Cs2NaO4V (space group P21/m, #11), (010) facet, 6.1 Å film by HSE03+SOC => surface ionization energy 5.44 eV
Ga2La4Si5 (space group P2/m, #10) by r2SCAN => interband ε2 (3 eV) 13, interband ε2 (5 eV) 8.6
ordered Nb3Sn0.75Ge0.25 (space group Pmmm, #47) by r2SCAN => states at the Fermi level per eV per atom of its element (Nb 4d) 1.53, states at the Fermi level per eV per atom of its element (Sn 5s) 0.036, states at the Fermi level per eV per atom of its element (Sn 5p) 0.36, states at the Fermi level per eV per atom of its element (Ge 4s) 0.040, states at the Fermi level per eV per atom of its element (Ge 4p) 0.33
olivine-type Ca2Se4Si by r2SCAN+rVV10 => elastic constant (C44) 20.1 GPa, elastic constant (C55) 19.4 GPa, elastic constant (C66) 14.4 GPa
K3NiO2 (space group P42/mnm, #136) by r2SCAN => energy above hull 0.0 meV/atom, cohesive energy 3.31 eV/atom, density 2.74 g/cm³
BaRbS4Ta (space group Pnma, #62) by HSE06 => calculated band gap 3.37 eV
BrClIY (space group P-1, #2), -1% uniaxial strain along [010] by HSE06+D3(BJ) => calculated smallest direct gap 3.496 eV, hole mass (harmonic mean over directions) 0.738 m_e
Ca2Fe2O5 (space group Pnma, #62), at 300 K by r2SCAN+U => frequency below which heat is carried in 100 nm grains (50%) 77 cm-1, frequency below which heat is carried in 100 nm grains (90%) 316 cm-1
ordered Sr0.75Ca0.25O (space group Cmmm, #65), La-on-Ca substitution, in the growth that favours it most by r2SCAN with HSE06 band edges (remark: further charges may be stable) => formation energy with Fermi level at valence band top (charge +1) -4.17 eV, formation energy with Fermi level at valence band top (charge 0) 0.62 eV
rh-In2O3, vacant In site, in the growth that favours it most by r2SCAN with HSE06 band edges (remark: further charges may be stable) => formation energy with Fermi level in mid gap 5.79 eV
F2Hg (space group Pnma, #62) by optB88-vdW => calculated band gap 1.03 eV
AlAu4Ti (space group C2/m, #12) by r2SCAN => calculated band gap 0.00 eV
AmCu2F8Na (space group I422, #97) by r2SCAN+U => electrons per atom (filled shells, F 2p) 5.6, band centre from the valence band top (filled shells, F 2p) -4.84 eV
Ca2Na2NpO6 (space group C2/m, #12) by r2SCAN => electron mass (normal to the bc plane) 18 m_e, electron mass (along b) 20 m_e, electron mass (along c) 30 m_e
Cd2Mg3S6Zn (space group P3m1, #156) by PET-OMat-S+D3(BJ) (machine-learned potential) => lowest optical phonon at the zone centre (negative if imaginary) 29.61 cm⁻¹, mean lattice thermal conductivity at 300 K 7.018 W/(m K), lattice thermal conductivity across the c axis at 300 K 8.666 W/(m K), lattice thermal conductivity along the c axis at 300 K 3.723 W/(m K), mean lattice thermal conductivity at 300 K with a single isotope of each element 7.244 W/(m K)
FeMn2OsSi8 (space group I4/mmm, #139) by TM => volume 13.0 Å³/atom
B11 AuTi by r2SCAN => volume 16.8 Å³/atom; vs expt.: AuTi (Pm-3m): volume = 17.23 Å³/atom (diffraction)
Ba3BiZr2O9 (space group P-3m1) by r2SCAN => mean Bader basin volume (Ba) 23.3 Å³, mean Bader basin volume (Bi) 14.2 Å³, mean Bader basin volume (Zr) 9.9 Å³, mean Bader basin volume (O) 14.3 Å³
Cr4GaMnS8 (space group F-43m, #216) by r2SCAN => mean on site force constant (Mn) 123 N/m, mean on site force constant (Ga) 134 N/m, mean on site force constant (Cr) 178 N/m, mean on site force constant (S) 142 N/m
O6Sr2TaTi (space group P-1, #2) by r2SCAN+U => density 6.52 g/cm³
HfCo2Ga (space group Fm-3m), -3% uniaxial strain along [111] by r2SCAN+SOC => net magnetic moment 0.26 μB/atom; vs expt.: unstrained HfCo2Ga (Fm-3m): saturation moment per atom = 0.15 μB
PtSiSn (space group R-3m, #166) by r2SCAN => formation energy -0.43 eV/atom
LaMgRbSe3 (space group Cmcm, #63) by r2SCAN+rVV10 => electrons per atom (filled shells, Rb 4p) 6.0, band centre from the valence band top (filled shells, Rb 4p) -10.12 eV, electrons per atom (filled shells, La 5d) 1.8, electrons per atom (filled shells, La 4f) 0.2, band centre from the valence band top (filled shells, La 4f) -0.67 eV, electrons per atom (filled shells, Se 4p) 5.0
Al2Ti3W (space group P4/mmm, #123) by r2SCAN => nearest neighbours (Ti–W) 2.71 Å, nearest neighbours (Ti–Al) 2.76 Å